Computed values

PBEsol gives Z-phase NbCrN a volume of 10.9 Å³/atom. Experiment gives it a volume of 11.36 Å³/atom (diffraction).

MACE-MPA-0 (machine-learned potential) gives Eu2Zn7Al (P-4m2) (+2% uniaxial strain along [110]) a volume of 20.2 Å³/atom.

PBEsol gives CuInSe2 (copper indium diselenide) (C2/m) a volume of 20.2 Å³/atom. Experimentally, CuInSe2 (I-42d) has a volume of 24.29 Å³/atom (diffraction).

HSE06 predicts that BaSnF6 (R-3m) (-1% uniaxial strain along [11-20]) has a volume of 15.4 Å³/atom.

r²SCAN+rVV10 gives AgMn2InSe4 (I-4) a volume of 25.9 Å³/atom.

PET-OMat-S (machine-learned potential) gives GaAlN2 (R3m) (-1% biaxial strain in the (10-10) plane) a volume of 11.0 Å³/atom.

r²SCAN+SOC gives TiAuAl (P6_3/mmc) a volume of 16.1 Å³/atom.

r2SCAN gives NbNi15Cu4 (P4/mmm) a volume of 11.0 Å³/atom.

r²SCAN+SOC predicts that Fr2TlInCl6 (Fm-3m) has a volume of 34.4 Å³/atom.

LDA gives rock-salt CdS (Fm-3m) a volume of 19.5 Å³/atom. Experiment gives CdS (F-43m) a volume of 24.81 Å³/atom (diffraction).

r2SCAN gives RbSr3ZnPAs2 (Pmm2) a volume of 36.0 Å³/atom.

r²SCAN+rVV10 gives Tl3NpTi2Te6 (C2/m) a volume of 31.3 Å³/atom.

r2SCAN gives MgAgCl3 (P-31m) ((11-20)-plane biaxial strain: +2.4%) a volume of 23.9 Å³/atom.

RPBE gives Re2C (P6_3/mmc) a volume of 11.8 Å³/atom.

r2SCAN gives Tb2CrN4 (P2_1/m) a volume of 13.4 Å³/atom.

r2SCAN predicts that Cs2Na2ThO4 (C2/m) has a volume of 20.8 Å³/atom.

r2SCAN gives SiTe2 (silicon ditelluride) (Fd-3m) a volume of 27.5 Å³/atom.

HSE06 gives Cs2Rb2KCuSb2 (R-3m) ((10-10)-plane biaxial strain: +1%) a volume of 42.3 Å³/atom.

r2SCAN gives YInGaAlP4 (Pm) a volume of 24.2 Å³/atom.

r2SCAN gives η-Ti4Ni2O a volume of 12.8 Å³/atom. As measured, Ti4Ni2O (Fd-3m) has a volume of 12.98 Å³/atom (diffraction).

r2SCAN gives LaWO4 (C2/c) a volume of 13.6 Å³/atom.

r²SCAN+rVV10 predicts that C10H14Cl3NO5 (P2_1) has a volume of 10.0 Å³/atom.

HSE06 predicts that Ca3Ta2O3S4 (P6_3) has a volume of 18.7 Å³/atom.

rev-vdW-DF2 gives ZrCrSe4 (P2/m) a volume of 22.3 Å³/atom.